Calculated properties

| Formula | Symmetry | System | Functional | Electronic specific heat coefficient C$_{el}$/T [mJ/(mol K²)] | experiment |
|---|---|---|---|---|---|
| NiCu$_5$ | P-3m1 | - | PBEsol+DMFT | 9.348 | - |
| NbPd$_3$Au$_5$ | Imm2 | - | PBEsol+DMFT | 22.212 | - |
| Co$_3$Pd | P6$_3$/mmc | - | PBEsol+DMFT | 110.84 | - |
| Ti$_3$Ag$_3$Ir$_2$ | R-3m | - | PBEsol+DMFT | 21.704 | - |
| Ni$_7$Al | I4/mmm | +1.5% biaxial strain in the (100) plane | PBEsol+DMFT | 85.36 | - |
| CuCo$_3$Au$_3$In$_3$ | P3m1 | - | PBEsol+DMFT | 41.62 | - |
| CV$_2$ | P-3m1 | - | PBEsol+DMFT | 2.976 | VC0.5 (alloy, orthorhombic, Pbcn): Sommerfeld coefficient = 2.27 mJ/(mol K²) |
| MnCo$_5$Al$_6$ | Cmmm | - | PBEsol+DMFT | 37.61 | - |
| MgSc$_2$TiO | P4/mmm | - | PBEsol+DMFT | 10.070 | - |
| antiperovskite Ti₃TlN | - | - | PBEsol+DMFT | 11.490 | - |
| CaNiO$_2$ | P4/mmm | at 8 GPa | PBEsol+DMFT | 38.912 | - |
| Ta$_2$Nb$_2$VN$_5$ | P-6m2 | - | PBEsol+DMFT | 1.31 | - |
| Nb3Zn | Pm-3m | - | PBEsol+DMFT | 14.924 | - |
| Nb$_2$TaW$_6$ | C2/m | - | PBEsol+DMFT | 9.162 | - |
| TiIrPtNi | Pmmm | - | PBEsol+DMFT | 11.604 | - |
| NbAs | I41md | - | PBEsol+DMFT | 0.350 | Sommerfeld coefficient = 0.09 mJ/(mol K²) (below 7 K, by thermal relaxation calorimetry, on three single crystals together) |